Simulation summary

* Nb2CCl2 (R-3m): r2SCAN+rVV10 volumetric mass density 5.60 g cm⁻³, energy above the convex hull of competing phases 97 meV/atom, cohesive energy E_c 5.93 eV/atom, density of states at the Fermi level 0.32 per eV per atom
* InGe3Si6 (I-4m2), spin-unpolarized: DFT (r2SCAN) atomic volume 22 Å³ per atom
* PdPtSe2 (P42/m): DFT (r2SCAN) volumetric mass density 9.52 g cm⁻³, energy above the convex hull of competing phases 6 meV/atom, cohesive energy E_c 4.10 eV/atom
* KSrCuMoO6 (F-43m): DFT (r2SCAN) volumetric mass density 5.38 g cm⁻³, cohesive energy E_c 4.91 eV/atom
* W4S5Se3 (Cm), sheet, 2 layers: MACE-MPA-0+D3(BJ) (machine-learned potential) energy of cleavage 0.5 J m-2
* Hg2WO4 (P2/c): DFT (r2SCAN) atomic volume 19 Å³ per atom
* TlYO3 (R-3): hybrid DFT (HSE06) calculated E_gap 2.9 eV
* Gd(OH)S (P63mc): r2SCAN+rVV10 net magnetic moment μ 0.0 μB per atom
* Fe3Co3Ge2 (Pn-3m): DFT (r2SCAN) net magnetic moment μ 1.4 μB per atom
* P4OS4 (P21): r2SCAN+D4 volumetric mass density 2.25 g cm⁻³, energy above the convex hull of competing phases 56 meV/atom
* Li2PbF6 (P-31m): DFT (r2SCAN) volumetric mass density 5.50 g cm⁻³, energy above the convex hull of competing phases -69 meV/atom, cohesive energy E_c 3.89 eV/atom
* ScInYN3 (P3m1): PET-OMAD-S (machine-learned potential) lowest q = 0 optical phonon frequency ν_opt (minus sign if imaginary) 106.7 cm^-1, isotropic average of the lattice thermal conductivity tensor at room temperature 8.447 W/m-K, phonon thermal conductivity perpendicular to the c-axis at room temperature 8.997 W/m-K, lattice thermal conductivity parallel to c (300 K) 7.347 W/m-K, mean κ_lat of the monoisotopic crystal at room temperature 8.452 W/m-K
* CoVF8 (P21): r2SCAN+rVV10 formation enthalpy -2.6 eV/atom
* Li2Sr2Ni2N3 (I4/mmm), double counting: following, kelvin: 600: PBEsol+DMFT at 600 K smaller of the magnetic-ion shares of the valence and conduction band edge states in DMFT, taken as 0 when no gap exists or a wide band sets it 0.0 %
* Ge2P (F-43m): a learned potential, which relaxed it where DFT didn't MLIP-optimized volume 21.33 Å³ per atom, formation energy of the structure optimised solely with a machine-learnt potential 0.052 eV/atom, energy above the hull after geometry optimization with a machine-learning force field alone 69 meV/atom
* Ba4Pd5Si3 (R3): DFT (r2SCAN) atomic volume 26 Å³ per atom
* FeB-type LaSi (Pnma): DFT (r2SCAN) atomic volume 26 Å³ per atom; vs experiment: volume 25.16 Å³/atom (diffraction)
* HfNbO4 (P-4m2), +0.75% axial strain in the [100] direction: DFT (PBEsol) unit cell dimension c 5.033 angstrom, volumetric mass density 8.786 g cm⁻³, average nearest-neighbor distance ⟨d_NN⟩ 2.048 angstrom, minimum first-shell distance around Hf 2.056 angstrom, longest Hf bond length in the first coordination shell 2.064 angstrom, average strain perpendicular to the loading direction -0.238 %
* CoFe (Cmmm), (100)-oriented surface, slab thickness = 8.3 Å: DFT (PBEsol) surface energy σ 2.9 J m-2
* SiC (P3m1): Tersoff (force field) atomic volume 10 Å³ per atom; vs experiment: SiC (R3m): volume 10.35 Å³/atom (diffraction)
* B2 CoAl, +2% (001) biaxial strain, out-of-plane dimension fixed: WC calculated E_gap 0.0 eV; vs experiment: unstrained CoAl (Pm-3m): band gap 0 eV (metallic, no gap)
* NbO-type MoN: DFT (r2SCAN) volumetric mass density 7.98 g cm⁻³, cohesive energy E_c 5.65 eV/atom, density of states at the Fermi level 0.384 per eV per atom; vs experiment: MoN (hexagonal): density 9.18 g/cm³ (theoretical density)
* Rb2PdO2 (Immm): DFT (PBEsol) volumetric mass density 5.88 g cm⁻³
* AlB2-type ZrB2 (P6/mmm), +1% biaxial strain in the (10-10) plane: MACE-MPA-0 (machine-learned potential) atomic volume 11 Å³ per atom; vs experiment: unstrained ZrB2 (P6/mmm): volume 10.18 Å³/atom (diffraction)
* MoBeP (Pnma): DFT (r2SCAN) bulk modulus B 197 GPa
* 4H-SnS2, isolated sheet, 2-layer stack: HSE06@PBE E_vac − E_CBM 5.0 eV; vs experiment: SnS2 (P-3m1): surface electron affinity 4.24 eV
* LiBe2O2 (R-3m): r2SCAN+rVV10 net magnetic moment μ 0.0 μB per atom
* Ca3Y5P4 (R-3m): DFT (r2SCAN) energy above the convex hull of competing phases 28 meV/atom, density of states at the Fermi level 0.49 per eV per atom
* ordered W0.25Mo0.75N (P2/m), -0.5% axial strain in the [010] direction: DFT (PBEsol) calculated E_gap 0.0 eV
* Li2HgBi (Fm-3m): r2SCAN+rVV10 atomic volume 20 Å³ per atom
* La2Hg6Cd8Zn3 (R-3m): a learned potential, quasi-harmonic to first order, on a structure that the potential relaxed and DFT didn't mean linear thermal expansivity at room temperature calculated with a machine-learned force field (MLFF) 23.4 ppm/°C, average Grüneisen parameter at room temperature from a machine-learning potential 2.67, α_V K_T (300 K, ML potential) 5.13 MPa/K, α_a(300 K) from a machine-learned interatomic potential 27.0 ppm/°C, coefficient of thermal expansion in the b direction at room temperature calculated with a machine learning interatomic potential 27.0 ppm/°C, coefficient of linear thermal expansion parallel to c at room temperature (machine learning force field) 16.2 ppm/°C
* ordered Mg0.75Zn0.25O (P4/mmm), (001) plane strained biaxially by -0.8%: DFT (r2SCAN) atomic volume 9 Å³ per atom